{"compound": "CoK6Se4", "space_group": "#186", "method": "HSE06", "calculated direct band gap [eV]": 2.67}
{"compound": "Ba3Ti/a-ZrO2", "method": "r2SCAN", "remark": "a learned potential made the glass", "separated-electrode WF [eV]": 2.426}
{"compound": "PtGeAs", "space_group": "#14", "method": "r2SCAN", "closest Pt–Ge contact distance [Å]": 2.46, "closest Ge–As contact distance [Å]": 2.47}
{"compound": "Mn5Si3", "space_group": "#140", "method": "r2SCAN", "normalized volume derivative of the magnetic moment, (V/M)(dM/dV)": 1.08, "bulk modulus (K) [GPa]": 120}
{"compound": "ZrTe (zirconium monotelluride)", "space_group": "#109", "method": "SOGGA11", "remark": "without LO-TO splitting", "ω_max(Γ) [cm⁻¹]": 197}
{"compound": "wolframite-type magnesium molybdate", "method": "HSE06", "calculated largest eigenvalue gap in the neighborhood of the Fermi level [eV]": 4.096, "calculated energy gap between occupied and unoccupied states [eV]": 4.096, "experiment": "MgMoO4 (C2/m): band gap = 4.97 eV (single crystal, optical absorption edge)"}
{"compound": "CuSc2S", "system": "(110) slab, ~10 Å thick, indexed on the ordered crystal's axes", "method": "r2SCAN", "mean density of states in a window of roughly ±0.2 eV centred on E_F [states/eV per atom]": 0.675}
{"compound": "Ruddlesden-Popper Cr2Sr3O7", "method": "r2SCAN", "modulus of rigidity (G) [GPa]": 88, "Young's modulus [GPa]": 224}
{"compound": "MgRb4As2", "space_group": "#166", "method": "r²SCAN+rVV10", "valence-band hole effective mass within the ab plane [m₀]": 2.4, "hole effective mass along the c axis [m₀]": 14}
{"compound": "SnHgLi2F8", "space_group": "#65", "method": "r2SCAN", "effective electron mass in the b direction [m₀]": 0.47, "electron effective mass along c [m₀]": 0.76, "electron effective mass m_e* along the a direction [m₀]": 0.94}
{"compound": "HfPS", "space_group": "Immm", "method": "r2SCAN", "Hf 5d PDOS per atom integrated over occupied states": 2.9, "P 3p PDOS per atom integrated over occupied states": 3.6, "centroid of the occupied P 3p PDOS (E_F = 0) [eV]": -3.20, "S 3p PDOS per atom integrated over occupied states": 4.6, "centroid of the occupied S 3p PDOS (E_F = 0) [eV]": -3.54}
{"compound": "alpha-calcium pentafluoroaluminate", "space_group": "#15", "system": "calcium interstitial, at the defect's most favorable μ limit", "method": "r²SCAN with HSE06 band edges", "remark": "further charges may be stable", "E_f(q = +2, E_F = E_VBM) [eV]": -9.88, "E_f(q = +1, E_F = E_VBM) [eV]": -2.04, "E_f(q = 0, E_F = E_VBM) [eV]": 6.90}
{"compound": "cubic perovskite YbCsCl3", "system": "uniaxial strain ∥ [110]: +0.8%", "method": "r2SCAN", "atomic volume [Å3/atom]": 31.8}
{"compound": "VTa2S6", "space_group": "#162", "method": "PBEsol+DMFT", "largest persistent d-electron local moment in the paramagnet [Bohr magnetons]": 1.654, "max. d-shell μ_inst [Bohr magnetons]": 2.289}
{"compound": "SbS", "space_group": "P21/c", "system": "(10-2) surface", "method": "r²SCAN+rVV10", "surface energy per unit area [J m-2]": 0.20}
{"compound": "MgZrNi2Sb2", "space_group": "I-42d", "method": "r2SCAN", "dE_g/dP [meV/GPa]": -0.6, "calculated bandgap volume deformation potential α_V [eV]": 0.07, "calculated volume deformation potential of the minimum direct band gap [eV]": 0.11, "bulk modulus (K) [GPa]": 112}
{"compound": "ordered Hg0.2Zn0.8Se", "space_group": "#160", "method": "HSE06", "calculated bandgap energy [eV]": 1.26}
{"compound": "rhombohedral KYS2(10-14) covered by face-centered cubic Pb(110)", "method": "r²SCAN+rVV10", "minimum interfacial distance [Å]": 2.89, "interfacial dipole [eV]": 0.597}
{"compound": "Zr3C2", "space_group": "R-3m", "method": "r²SCAN+rVV10", "atomic volume [Å3/atom]": 15.8}
{"compound": "Rh2Pt5", "space_group": "C2/m", "system": "(001) surface, 12.2 Å film", "method": "PBEsol", "work function φ [eV]": 5.37}
{"compound": "rock-salt hafnium carbide", "space_group": "#225", "method": "HSE06 + spin-orbit coupling", "n_i(300 K) [per cm³]": 1.2e+21, "n_i(600 K) [per cm³]": 1.2e+21, "n_i(900 K) [per cm³]": 1.2e+21}
{"compound": "TbCsSiS4", "space_group": "#19", "system": "temperature: 600 K", "method": "r²SCAN+rVV10", "lattice thermal conductivity (k_L) [W/(m·K)]": 0.58, "isotope-pure lattice thermal conductivity (LTC) [W/(m·K)]": 0.59, "κ_lat (grain size 100 nm) [W/(m·K)]": 0.53, "phononic thermal diffusivity [mm²/s]": 0.39, "constant-volume volumetric heat capacity ρc_v [MJ/(m³ K)]": 1.51, "C_v-weighted anharmonic phonon linewidth as % of frequency": 4.6}
{"compound": "Y5Mo2O12", "space_group": "C2/m", "method": "r2SCAN", "remark": "the magnetic order is undecided", "magnetic moment [μB/atom]": 0.05}
{"compound": "CuAlBr4 (copper(I) tetrabromoaluminate)", "space_group": "#112", "system": "hydrogen in an interstitial position, at the defect's most favorable μ limit", "method": "r²SCAN+rVV10 with HSE06 band edges", "ΔH_f (E_F = E_VBM + E_g/2) [eV]": 1.90}